{"compound": "Bi1 F1 S1", "space_group": "P6₃mc", "system": "at the lattice parameters of BiSeF", "method": "rev-vdW-DF2", "direction-averaged hole mass mh (harmonic mean) [m0]": 0.849, "GH [GPa]": 9.83, "Hill-averaged Young's modulus [GPa]": 24.80, "c11 [GPa]": 82.51, "c12 [GPa]": 24.54}
{"compound": "Li1 O2 Sb1", "space_group": "P4/nmm", "method": "PBEsol", "direction-averaged hole mass mh (harmonic mean) [m0]": 0.406}
{"compound": "Al1 O3 Si1", "space_group": "P3̄1m", "system": "+1.5% biaxial strain in (0001), no Poisson relaxation", "method": "vdW-DF2", "direction-averaged hole mass mh (harmonic mean) [m0]": 0.925, "E_strained − E_unstrained [meV/atom]": 6.290, "mean in-plane stress σ∥ (positive = tensile) [GPa]": 5.504}
{"compound": "Bi1 Ca2 Nb1 O6", "space_group": "R3̄", "method": "HLE17", "direction-averaged hole mass mh (harmonic mean) [m0]": 0.609}
{"compound": "C2 N4 Si1", "space_group": "Pn3̄m", "system": "(001)-plane biaxial strain: +3%", "method": "mBJ", "remark": "doubtful", "direction-averaged hole mass mh (harmonic mean) [m0]": 1.152}
{"compound": "Ga2 Mg1 Se1 Te3", "space_group": "P1", "method": "PBEsol", "direction-averaged hole mass mh (harmonic mean) [m0]": 0.314, "GH [GPa]": 16.10, "Hill-averaged Young's modulus [GPa]": 40.98, "polycrystalline Poisson's ratio ν (Hill average)": 0.273, "polycrystalline longitudinal elastic wave velocity vl [km s⁻¹]": 3.218}
{"compound": "Ca5 Se6 Sr1", "space_group": "C2/m", "method": "PBEsol", "direction-averaged hole mass mh (harmonic mean) [m0]": 0.380, "GH [GPa]": 33.49, "Hill-averaged Young's modulus [GPa]": 82.35, "polycrystalline Poisson's ratio ν (Hill average)": 0.230, "polycrystalline longitudinal elastic wave velocity vl [km s⁻¹]": 4.852}
{"compound": "pseudobrookite magnesium dititanate", "method": "GFN1-xTB (tight binding)", "direction-averaged hole mass mh (harmonic mean) [m0]": 0.767}
{"compound": "pyrite-type MgSe2", "space_group": "Pa-3", "method": "PBEsol+SOC", "remark": "doubtful", "direction-averaged hole mass mh (harmonic mean) [m0]": 0.729}
{"compound": "As1 Ba1 H1 Mg1", "space_group": "P3m1", "method": "mBEEF", "direction-averaged hole mass mh (harmonic mean) [m0]": 0.679}
{"compound": "Al1 F6 Na1 Tl2", "space_group": "Fm3̄m", "method": "HSE06", "remark": "doubtful", "direction-averaged hole mass mh (harmonic mean) [m0]": 1.162}
{"compound": "Al2 S1 Se2", "space_group": "I4₁md", "method": "r2SCAN", "direction-averaged hole mass mh (harmonic mean) [m0]": 0.557, "highest zone-center phonon frequency of the computed cell [cm^-1]": 503.7}
{"compound": "Be1 Mg5 Ni1 O8", "space_group": "Immm", "method": "AK13", "remark": "doubtful", "direction-averaged hole mass mh (harmonic mean) [m0]": 3.496}
{"compound": "B1 Ga1 In2 Sb4", "space_group": "I4̄2m", "method": "HSE06", "remark": "doubtful: the gap is so narrow that the bands may be inverted", "direction-averaged hole mass mh (harmonic mean) [m0]": 0.062}
{"compound": "Bi1 Ca3 H3 P2 Zn3", "space_group": "R3", "method": "WC", "direction-averaged hole mass mh (harmonic mean) [m0]": 0.345}
{"compound": "Al1 Li1 O6 Pb2", "space_group": "R3", "method": "r2SCAN", "remark": "doubtful", "direction-averaged hole mass mh (harmonic mean) [m0]": 3.032}
{"compound": "orthorhombic iron disilicide", "experiment": "hole mass = 0.9 m_e (multi-band fit to Udono's measured conductivity)", "method": "WC", "direction-averaged hole mass mh (harmonic mean) [m0]": 0.247}
{"compound": "germanium dioxide", "space_group": "C2/m", "method": "PBEsol", "remark": "doubtful", "direction-averaged hole mass mh (harmonic mean) [m0]": 3.597}
{"compound": "Li1 Lu1 O6 Si2", "space_group": "R3̄", "method": "LDA", "direction-averaged hole mass mh (harmonic mean) [m0]": 1.636}
{"compound": "O9 Sr3 Ti2 Zr1", "space_group": "P3̄m1", "method": "AM05", "direction-averaged hole mass mh (harmonic mean) [m0]": 1.172}
{"compound": "InGaAl2Sb4", "space_group": "Amm2", "method": "TASK", "direction-averaged hole mass mh (harmonic mean) [m0]": 0.160}
{"compound": "Ca1 Mg1 O6 Zr2", "space_group": "Pmn2₁", "method": "mBJ", "direction-averaged hole mass mh (harmonic mean) [m0]": 1.134}
{"compound": "C4H10N4S2", "space_group": "P-1", "system": "at 4 GPa", "method": "r2SCAN+rVV10", "remark": "doubtful", "direction-averaged hole mass mh (harmonic mean) [m0]": 1.890}
{"compound": "Cl2 I1 In1 Li2", "space_group": "I4̄2m", "method": "LDA", "remark": "doubtful", "direction-averaged hole mass mh (harmonic mean) [m0]": 1.170}